* Rb3LiU2S6 (space group C2/m): r2SCAN+rVV10 hull distance 10 meV atom⁻¹, atomisation energy per atom 4.59 eV/atom, DOS at the Fermi level 0.18 per eV per atom, unrenormalised electronic heat capacity coefficient 4.9 mJ/(mol K²), crystal density 4.77 g/cc, ΔEf with SOC -1.709 eV/atom
* Ti3Zn4 (space group R-3): r2SCAN hull distance 84 meV atom⁻¹, atomisation energy per atom 3.04 eV/atom, DOS at the Fermi level 0.56 per eV per atom, unrenormalised electronic heat capacity coefficient 9.24 mJ/(mol K²), crystal density 6.38 g/cc
* YScTe2 (space group Imm2): r2SCAN+rVV10 hull distance 52 meV atom⁻¹, atomisation energy per atom 4.81 eV/atom, DOS at the Fermi level 0.33 per eV per atom, unrenormalised electronic heat capacity coefficient 3.12 mJ/(mol K²), crystal density 5.92 g/cc, ΔEf with SOC -1.410 eV/atom
* glassy 58.3In2O3-26.9Ga2O3-14.8SnO2 (mol%): r2SCAN+rVV10 (remark: a learned potential made the glass) vibrational entropy S_vib at 300 K 2.56 k_B per atom, zero-point energy (ZPE) 63.8 meV atom⁻¹
* Ta2Ni3Ir3 (space group Pmmm): r2SCAN hull distance 33 meV atom⁻¹, atomisation energy per atom 6.93 eV/atom, DOS at the Fermi level 0.40 per eV per atom, unrenormalised electronic heat capacity coefficient 7.52 mJ/(mol K²), crystal density 17.09 g/cc, ΔEf with SOC -0.530 eV/atom
* Ca2ZnMoO6 (space group R3): r2SCAN heat capacity Cv at 50 K 31 J/(mol K), heat capacity Cv at 100 K 87 J/(mol K), heat capacity Cv at 200 K 161 J/(mol K), heat capacity Cv at 298 K 197 J/(mol K), heat capacity Cv at 600 K 233 J/(mol K), heat capacity Cv at 1000 K 243 J/(mol K)
* BiInRuO6 (space group P-31c): r2SCAN hull distance 81 meV atom⁻¹, atomisation energy per atom 4.34 eV/atom, DOS at the Fermi level 0.18 per eV per atom, unrenormalised electronic heat capacity coefficient 3.78 mJ/(mol K²), crystal density 7.48 g/cc, ΔEf with SOC -1.173 eV/atom
* Pd4TeSe3I8 (space group Cm): PBEsol+DMFT linear specific heat coefficient γ 3.10 mJ/(mol K²)
* Ti3ZnN (space group P63/mmc): PBEsol+DMFT linear specific heat coefficient γ 4.610 mJ/(mol K²)
* Sr3Al3N5 (space group P-1): r2SCAN heat capacity Cv at 50 K 34 J/(mol K), heat capacity Cv at 100 K 84 J/(mol K), heat capacity Cv at 200 K 160 J/(mol K), heat capacity Cv at 298 K 204 J/(mol K), heat capacity Cv at 600 K 252 J/(mol K), heat capacity Cv at 1000 K 266 J/(mol K)
* wurtzite InP: PBEsol lowest zone-center optical phonon frequency (negative if imaginary) 52.19 1/cm, mean linear expansion coefficient α at 300 K 4.229 ×10⁻⁶ K⁻¹, in-plane (⊥ c) coefficient of linear thermal expansion at 300 K 4.126 ×10⁻⁶ K⁻¹, linear thermal expansion coefficient parallel to the c axis at 300 K 4.436 ×10⁻⁶ K⁻¹, Grüneisen coefficient at a temperature of 300 K 0.569, constant-pressure heat capacity (Cp) at 300 K 45.34 J/(mol K) [experimental value: InP (F-43m): linear thermal expansion coefficient = 4.56 10⁻⁶/K (300 K, handbook value), Grüneisen parameter = 0.6 (high-temperature value, thermal expansion); InP (cubic, F-43m): heat capacity = 45.4 J/(mol K) (300 K); InP (sphalerite, F-43m): linear thermal expansion coefficient = 4.6 10⁻⁶/K (300 K); InP (zincblende, F-43m): linear thermal expansion coefficient = 4.5 10⁻⁶/K (298 K)]
* bulk Au7In3: r2SCAN relative formation volume -4.80 %, ΔHf -163.8 kJ/mol, energy above competing phases -3.4 kJ/mol